formula & symmetry & system & functional & remark & result & experiment \\
\hline
BaYAgSe$_{3}$ (100) surface & P2$_{1}$/m, #11 & Ag termination above Se, from the bulk band edges & r2SCAN+rVV10 & - & surface electron affinity 3.74 eV & - \\
glassy Si$_{0.3333}$O$_{0.6667}$ & - & point defect Ag$_\text{i}$, site-to-site average & HSE06 & this method failed its lab check; a learned potential made the glass; HSE06 spreads holes too much in silica; often metastable & transition level above valence band (+2/+1) -0.72 eV; transition level below conduction band (+2/+1) 8.21 eV & - \\
TaGa3 & Imm2 & - & r2SCAN & - & absorption of a small sphere in water (400 to 700 nm) 9.2 μm²/μm³; absorption of a small sphere in water (700 to 1350 nm) 5.6 μm²/μm³ & - \\
Ca$_{2}$LaAgF$_{8}$ & I4/mmm, #139 & - & HSE06 & - & calculated least direct gap 5.68 eV; calculated band gap with spin-orbit coupling 5.43 eV; calculated least direct gap with spin-orbit coupling 5.48 eV & - \\
Cu$_{2}$FeGeSe$_{4}$ & Pmn2$_{1}$, #31 & - & r2SCAN & not the ground state & density 5.463 g/cm³; mean distance to the nearest neighbour 2.404 Å; lattice constant a 7.893 Å; lattice constant b 6.770 Å; lattice constant c 6.501 Å; mean distance from the Fe site to its 4 nearest neighbours 2.441 Å & Cu2FeGeSe4 (tetragonal, I-42m): density = 5.47 g/cm³ (calculated from X-ray cell) \\
Sr$_{6}$TiO$_{8}$ & Fm$\bar{3}$m, #225 & point defect Ti$_\text{Sr}$ & r2SCAN with HSE06 band edges & further charges may be stable & transition level above valence band (+2/+1) 3.77 eV; transition level above valence band (+1/0) 4.20 eV & - \\
Sc$_{2}$Zr$_{2}$Cu & I4/mmm, #139 & - & PBEsol & without LO-TO splitting & highest zone-center phonon 201 cm-1 & - \\
TaCoRu2 & P4/mmm & double counting: fixed, bands: r2scan, kelvin: 600 & r2SCAN+DMFT at 600 K with a fixed double counting & - & magnetic ions' share of the states at the poorer edge of the gap by DMFT, taken as 0 if there is no gap or a wide band sets it 0.00 % & - \\
AgInTeSe & Pc, #7 & - & PBEsol & - & energy of mixing from AgInSe2 and AgInTe2 in the Pna21 structure 8.118 meV/atom & - \\
Cs$_{3}$Fe$_{2}$F$_{9}$ & P6$_{3}$/mmc, #194 & T/K = 300 & r2SCAN+U & - & cubic forces at classical thermal displacements percent of harmonic 23; four phonon percent of heat carrying phonons scattering 17; tunnelling percent of conductivity 22 & - \\
La$_{6}$IrSn$_{2}$ & P$\bar{6}$2m, #189 & 119Sn Mössbauer spectroscopy & r2SCAN & - & isomer shift against CaSnO3 or SnO2 (Sn) 1.88 mm/s & - \\
TiNb$_{4}$Mo$_{3}$ (02$\bar{2}$1) surface & R$\bar{3}$m, #166 & - & PBEsol & - & work function 3.91 eV & - \\
I$\bar{4}$2d ZnSiAs$_{2}$(110) grown on Fd$\bar{3}$m Si(110) & - & - & r2SCAN+rVV10 with HSE06 band edges & - & valence offset (film less substrate) -0.0880 eV; conduction offset (film less substrate) 0.490 eV & - \\
MnFeGaO4 & Imma & at 300 K & r2SCAN+U & - & lattice thermal conductivity 16 W/(m K); isotopically pure lattice thermal conductivity 16 W/(m K); lattice thermal conductivity in 100 nm grains 7.4 W/(m K); lattice thermal diffusivity 5.3 mm²/s; isochoric heat capacity 2.94 MJ/(m³ K); heat capacity weighted anharmonic linewidth percent of frequency 2.0 & - \\
BaAuZn2 & R-3m & - & MACE-MPA-0 (machine-learned potential) & - & bulk modulus 39 GPa & - \\
HfMo$_{3}$C$_{2}$N$_{2}$ & P3m1, #156 & - & r2SCAN-L & - & calculated band gap 0.00 eV & - \\
GeSi$_{4}$C$_{2}$ & Cm, #8 & point defect V$_\text{Si}$ (q = 0) (site 6 of 8), vs. pure elements, 42 atoms/cell & LDA & doubtful: it includes the strain energy of another functional's geometry & formation energy -0.47 eV & - \\
Hf$_{3}$IrGa$_{3}$ & Cmcm, #63 & - & r2SCAN & - & plasma frequency 3.45 eV; rms Fermi velocity 4.02 ×10⁵ m/s; resistivity times mean free path 18.2 ×10⁻¹⁶ Ω m²; lowest plasma frequency 2.72 eV; highest plasma frequency 4.27 eV; resistivity times mean free path along best axis 12.3 ×10⁻¹⁶ Ω m² & - \\
KV$_{5}$Se$_{8}$ & Cm, #8 & - & r2SCAN & - & effective density of valence states at 300 K 3.9e+20 per cm³; distance to the next valence band of its spin 0.06 eV; distance to the valence top of the other spin 0.42 eV & - \\
Pb$_{3}$O$_{4}$ (lead(II,IV) oxide) & Pbam, #55 & (110) face & r2SCAN & - & surface energy 0.22 J/m2 & - \\
C2H5NO2 & P21 & at 4 GPa & PET-MAD-S 1.6+D3(BJ) (machine-learned potential) & - & volume 6.6 Å³/atom & C2H5NO2 (P21) at ambient pressure: volume = 7.78 Å³/atom (150 K, diffraction) \\
PbCdBr4 & I41/a & - & optB86b-vdW & - & formation energy -0.85 eV/atom & - \\
CuBiO$_{3}$ (100) surface & Pnma, #62 & slab thickness = 9.9 Å & r2SCAN & - & work function 5.40 eV & - \\
Y$_{2}$Co$_{2}$In$_{3}$ & C2/m, #12 & - & r2SCAN & - & mean Bader charge (Y) 1.56 e; mean Bader charge (Co) -0.82 e; mean Bader charge (In) -0.49 e & - \\